With PET-OMAD-S (machine-learned potential), we obtain for gallium antimonide-I (remark: without LO-TO splitting) a top zone-centre optical mode of 214 cm⁻¹. When GaSb (F-43m) is measured, the highest zone-centre phonon is 225.6 cm⁻¹ (zinc blende, Raman scattering).

Calculations on C (space group Fd-3m) (at 10 GPa) with GGA-PBEsol (remark: without LO-TO splitting) yield a top zone-centre optical mode of 1337 cm⁻¹. Experimentally, C (diamond, Fd-3m) at ambient pressure has a highest zone-centre phonon of 1332 cm⁻¹ (single crystal, Raman).

With r2SCAN+rVV10, we obtain for WPo3O9 (space group P-3, #147) (remark: without LO-TO splitting) a top zone-centre optical mode of 857 cm⁻¹.

Calculations on Li2Pb2Te3 (space group P-3m1, #164) with r²SCAN (remark: without LO-TO splitting) yield a top zone-centre optical mode of 330 cm⁻¹.

With GGA-PBEsol, we obtain for NaCl-type scandium phosphide (remark: without LO-TO splitting) a top zone-centre optical mode of 323 cm⁻¹.

Calculations on Be5Pd (space group F-43m, #216) with GGA-PBEsol (remark: without LO-TO splitting) yield a top zone-centre optical mode of 870 cm⁻¹.

Calculations on Ca2(CN2)I2 (space group C2/m, #12) with r2SCAN+rVV10 (remark: without LO-TO splitting) yield a top zone-centre optical mode of 2047 cm⁻¹.

Calculations on B2 ZrRu (space group Pm-3m) with GGA-PBEsol (remark: without LO-TO splitting) yield a top zone-centre optical mode of 192 cm⁻¹.

Calculations on Mg3PAs (space group Pmm2, #25) with SevenNet-l3i5 (machine-learned potential) (remark: without LO-TO splitting) yield a top zone-centre optical mode of 313 cm⁻¹.

Calculations on cassiterite (tin dioxide) (-3% biaxial strain in the (001) plane) with PBEsol+D3 (remark: without LO-TO splitting) yield a top zone-centre optical mode of 787 cm⁻¹. When unstrained SnO2 (rutile, P42/mnm) is measured, the highest zone-centre phonon is 776 cm⁻¹ (B2g Raman).

With GGA-PBEsol, we obtain for α-lithium oxide (remark: without LO-TO splitting) a top zone-centre optical mode of 539 cm⁻¹. Experimentally, it has a highest zone-centre phonon of 520 cm⁻¹ (antifluorite, powder, Raman spectroscopy).

With r2SCAN+rVV10, we obtain for NaPb2SbTe4 (space group Cmmm, #65) (remark: without LO-TO splitting) a top zone-centre optical mode of 141 cm⁻¹.